First-principles data

SnBa2Ge (Amm2, #38), +1.5% biaxial strain in the (001) plane by HSE06 hybrid DFT → cell volume per atom 37.2 Å³ per atom
GaCuMg2Se4 (Ama2, #40) by DFT (PBEsol) → cell volume per atom 23.8 Å³ per atom
monoclinic ZrO2 (111) with a hexagonal LaSeF (10-10) overlayer by r²SCAN+rVV10 with HSE06 band edges → valence band offset of LaSeF with respect to ZrO2 2.31 eV, conduction band offset of LaSeF with respect to ZrO2 -0.45 eV
In4Te3Se (P2/c, #13) by r²SCAN+rVV10 → C11 70.2 GPa, C12 41.6 GPa, C13 42.0 GPa, C22 72.3 GPa, C23 43.9 GPa, C33 70.1 GPa
Sn2AlPt2RhY3 (Amm2, #38) by r2SCAN meta-GGA → electric field gradient Vzz at Sn -5.06 ×10²¹ V/m², electric field gradient asymmetry η at the tin nucleus 0.52
Ti2Te3 (C2/m, #12) by r2SCAN meta-GGA → bulk modulus divided by modulus of rigidity 1.42, longitudinal acoustic velocity 3.83 km/s, speed of sound (transverse waves) 2.31 km/s, average sound speed v_avg 2.55 km/s, characteristic Debye temperature Θ 258 K, κ_min 0.54 W/mK
Al6Ag4Sr (P-6m2, #187) by r2SCAN meta-GGA → C11 117 GPa, C12 75.8 GPa, C13 54.3 GPa, C33 134 GPa, C44 40.3 GPa
GaRhSc (Pnma, #62) by MACE-MPA-0 (machine-learned potential) → arithmetic mean of the Voigt and Reuss shear moduli 28.49 GPa, Hill-averaged Young's modulus 78.79 GPa, Hill-averaged Poisson ratio 0.383, longitudinal wave velocity of the polycrystalline aggregate 4.647 km/s, aggregate shear-wave velocity VS 2.025 km/s, θD from elastic constants 263.1 K
La2PdZnO6 (R-3) by r2SCAN meta-GGA → lowest optical phonon frequency at Γ (imaginary shown as negative) 48.41 cm⁻¹
NbNaSe2 (P6_3/mmc, #194) by r2SCAN meta-GGA → bulk modulus divided by modulus of rigidity 1.54, longitudinal acoustic velocity 4.79 km/s, speed of sound (transverse waves) 2.83 km/s, average sound speed v_avg 3.13 km/s, characteristic Debye temperature Θ 341 K, κ_min 0.78 W/mK
Co2P2O7 (P2_1/c, #14) by r²SCAN+U → average self-force constant of Co 157 N/m, average self-force constant of P 1004 N/m, average self-force constant of O 366 N/m
GeSi9 (I-4, #82) by r2SCAN meta-GGA → lowest optical phonon frequency at Γ (imaginary shown as negative) 158.9 cm⁻¹, average lattice thermal conductivity at room temperature 56.43 W/mK, in-plane (⊥ c) lattice thermal conductivity at room temperature 56.37 W/mK, lattice thermal conductivity in the c direction at room temperature 56.55 W/mK, directionally averaged lattice thermal conductivity at room temperature without isotope scattering 61.43 W/mK; vs lab value: Si0.9Ge0.1 (alloy, Fd-3m): thermal conductivity = 10 W/(m K) (323 K, approximate value, thin film)
CuAlTeSe (Cc), Al on Cu's site by HSE06 hybrid DFT → (2+/0) thermodynamic transition level above the valence band edge 1.25 eV, (2+/0) thermodynamic transition level below the conduction band edge 0.91 eV, (0/2-) thermodynamic transition level above the valence band edge 2.12 eV, (0/2-) thermodynamic transition level below the conduction band edge 0.04 eV
chalcopyrite CuBSe2 by r2SCAN meta-GGA → hole Fröhlich mass 0.49 mₑ, Fröhlich effective mass for electrons 0.44 mₑ
PdAgAsO6 (P-31c, #163) by HSE06 hybrid DFT → ion-clamped dielectric constant 18.4, index of refraction 4.29, optical anisotropy Δn 0.891, below-gap reflectance 0.387, electronic polarizability αe 20.1 Å³ per formula unit
Hf3ScSi4 (Pm, #6) by r2SCAN meta-GGA → avg. Bader charge (Sc) 1.46 e, avg. Bader charge (Hf) 1.35 e, avg. Bader charge (Si) -1.37 e
PdIr4B4 (P-1, #2) by r2SCAN meta-GGA → bulk modulus K 223 GPa
CaNb2O11P2 (C2/c, #15), at 300 K by r2SCAN meta-GGA → a-axis phonon thermal conductivity κph 3.6 W/mK, lattice thermal conductivity κl in the b direction 2.1 W/mK, lattice thermal conductivity along the c axis 3.1 W/mK
FeY4Sb (C2/c, #15) by r2SCAN meta-GGA → electric field gradient Vzz at Fe 1.24 ×10²¹ V/m², electric field gradient asymmetry η at the iron nucleus 0.19, electric field gradient Vzz at Sb 10.6 ×10²¹ V/m², electric field gradient asymmetry η at the antimony nucleus 0.01, abs(CQ) for Sb 140 MHz, frequency of the uppermost Sb NQR line 41.9 MHz
γ-VLi3O4 by HSE06 hybrid DFT → calculated electronic band gap 5.63 eV; vs lab value: VLi3O4 (Pmn21): optical gap = 3.87 eV (single crystal, UV-visible transmission edge)
MnNa3H7 (Fmm2, #42) by r2SCAN meta-GGA → electron DOS mass mde 3.2 mₑ, CB effective density of states at room temperature 1.4e+20 cm^-3, energy of the next same-spin conduction band above the lowest conduction band 1.17 eV, hole effective mass 30 mₑ, density-of-states mass md* for holes 15 mₑ, effective density of states at the valence band edge at room temperature 1.4e+21 cm^-3
olivine-type Al2MgS4, beryllium substituting for aluminum, site 4c at 0.41 0.25 0.91, in the growth that favours it most by r²SCAN with HSE06 band edges → defect formation energy of the +1 charge state for EF at the valence band edge 0.70 eV, defect formation energy of the 0 charge state for EF at the valence band edge 1.36 eV, defect formation energy of the -1 charge state for EF at the valence band edge 2.27 eV
GeSi2 (Imma, #74), at 2 GPa by PET-OMat-S (machine-learned potential) → cell volume per atom 20.9 Å³ per atom
CoFr4O4 (C2/m, #12) by r²SCAN+U+rVV10 → energy above hull (E_hull) 74 meV per atom, mass density 7.67 g/cm³, ΔHf (incl. SOC) -1.266 eV atom⁻¹